Al1 Ga3 Mg2 O8 (space group R-3m) / r²SCAN / static dielectric constant κ 9.2
rock-salt RbI (space group Fm-3m) / r2SCAN and r2SCAN+rVV10 / static dielectric constant κ 4.6; vs expt.: static permittivity 4.94
ilmenite lithium metaniobate, (0001)-plane biaxial strain: +1%, cell clamped out of plane / PBEsol / static dielectric constant κ 24.4; vs expt.: unstrained LiNbO3 (R3c): static permittivity 28 (single crystal, along polar axis)
Ba2Ca2BiSbO (space group I4mm) / r2SCAN and r2SCAN+rVV10 / static dielectric constant κ 20.5
Na2PbI4 (space group Cmmm), +2.4% biaxial strain in the (001) plane / PBEsol / static dielectric constant κ 10.1
P3 Sb1 Sn2 Zn2 (space group C2) / r2SCAN and r2SCAN+rVV10 / static dielectric constant κ 14.5
Mg1 O8 V4 (space group C2) / r2SCAN+U and HSE06 / static dielectric constant κ 13.9
Hg1 Mg1 S2 (space group Pmc21) / r2SCAN+D3(BJ)-ATM / static dielectric constant κ 11.1
Al2PAs (space group P-4m2), at 8 GPa / PBEsol (remark: doubtful) / static dielectric constant κ 10.5
Ba3 O4 Zn1 (space group R-3c) / PBEsol / static dielectric constant κ 26.2
CdIn2S4 (space group I-42m), +4.5% shear strain between [001] and [100] / PBEsol (remark: doubtful) / static dielectric constant κ 10.0; vs expt.: unstrained CdIn2S4 (Fd-3m): static permittivity 17
In2 O7 Pd2 (space group Fd-3m) / r²SCAN / static dielectric constant κ 15.4